formula & space group & measured & theory & B$_{0}$ [GPa] \\
\hline
trigonal YCrIrO$_{6}$ & P$\bar{3}$1c & - & r2SCAN+U & 162 \\
orthorhombic NbV$_{2}$Si & Ama2 & - & r2SCAN & 196 \\
tetragonal Ir$_{5}$Cu & P4/mmm & - & PBEsol & 330 \\
tetragonal Ca$_{9}$In$_{4}$N & I4/m & - & r2SCAN & 32 \\
orthorhombic Y$_{3}$Au$_{4}$Al$_{2}$ & Amm2 & - & r2SCAN & 103 \\
tetragonal La$_{3}$Ga$_{4}$Cl & I4/mcm & - & r2SCAN & 68 \\
tetragonal Pt$_{6}$ZnBi & P4/mmm & - & r2SCAN & 206 \\
tetragonal Y$_{3}$InO & P4/nmm & - & r2SCAN & 75 \\
tetragonal Cr$_{5}$SiB$_{2}$ & I4/mcm & - & r2SCAN & 165 \\
tetragonal Hf$_{2}$Co$_{2}$Al & P4/mbm & - & r2SCAN & 139 \\
PbCrO4 & P21/c & bulk modulus = 57 GPa (powder, 295 K, X-ray diffraction in a diamond cell) & LAK, Reuss's bound, as under hydrostatic pressure & 49 \\
monoclinic Pd$_{6}$Ag$_{3}$Ge & C2/m & - & r2SCAN & 143 \\
triclinic CuVO$_{4}$ & P$\bar{1}$ & - & r2SCAN+U & 117 \\
monoclinic Sc$_{2}$RhSi$_{3}$ & Cm & - & r2SCAN & 126 \\
tetragonal Mn$_{5}$Si$_{2}$Al & I4/mmm & - & rVV10 & 206 \\
Sr5As4 & Cmce & - & r2SCAN+rVV10 & 44 \\